Computed values

According to r2SCAN+U, cubic perovskite lanthanum chromium oxide has a band gap pressure coefficient of -14.0 meV/GPa, a computed derivative of the band gap with respect to ln V of 2.82 eV, a computed hydrostatic deformation potential of the lowest direct gap (dE/d ln V) of -1.09 eV, a logarithmic volume derivative of the magnetic moment of 0.24 and a bulk modulus of 202 GPa. Measurements on LaCrO3 (Pnma) find a bulk modulus of 188 GPa (high-pressure neutron powder diffraction at room temperature). According to a learned potential, amorphous Si73Sc19Ti8 oxynitride with 6% N has a density of 2.560 g cm⁻³, an atomic number density ρ0 of 70.589 atoms/nm³ and a cation coordination number (average) of 4.303. At the r2SCAN+rVV10 and r2SCAN level, AgAlGeTe₄ [I4̄] shows a Raman shift of the strongest line of 79 cm-1, a percentage share of the strongest Raman line in the spectrum's area of 26, a scattering efficiency of the strongest Raman line of 21000 ×10⁻⁹ per cm per sr, a Raman efficiency summed over all modes of 79000 ×10⁻⁹ per cm per sr and an average electronic contribution to the dielectric constant of 10.20. At the DFT-r2SCAN level, barium cerium(IV) phosphate (BaCe(PO₄)₂) [C2/c] shows a hole eff. mass (c direction) of 1.9 m0, a mh* along b of 3.3 m0 and an effective hole mass mh along the reciprocal axis a* of 42 m0.